Crystal, Symmetry, Case, Theory, Remark, Result, experiment
TiIrGe, P-6m2, -1.5% uniaxial strain along [0001], PBEsol+DMFT, -, calculated band gap 0.00 eV, "unstrained TiIrGe (Pnma): band gap 0 eV (a metal, no gap)"
(1 0 0) triclinic Na4Ge2Se5 surface, P-1, "top layer half a layer of Na, then Se and Na, from the bulk band edges", DFT-HSE06, -, surface electron affinity 2.61 eV, -
melt-quenched amorphous TiO (atomic ratio Ti:O = 33.3:66.7), -, "W substituting for Ti (W_{Ti}), mean across sites", DFT-HSE06, this method missed its lab check; a learned potential made the glass, vertical level above valence band (charge +1 to +2) 2.51 eV; vertical level below conduction band (charge +1 to +2) 1.72 eV; vertical level above valence band (charge 0 to +1) 2.74 eV; vertical level below conduction band (charge 0 to +1) 1.50 eV, -
La2SiO4Se, Pbcm, "Se on O's site, site 8e at 0.45 0.23 0.62", r2SCAN with HSE06 band edges, further charges may be stable, zero phonon line (electron capture at charge +1) 3.08 eV; relaxation energy (electron capture at charge +1) 0.97 eV; mean phonon energy (electron capture at charge +1) 28 meV; lower bound on the Huang Rhys factor (electron capture at charge +1) 34.6; classical barrier to nonradiative capture (electron capture at charge +1) 1.16 eV; emission peak if radiative (electron capture at charge +1) 2.12 eV, -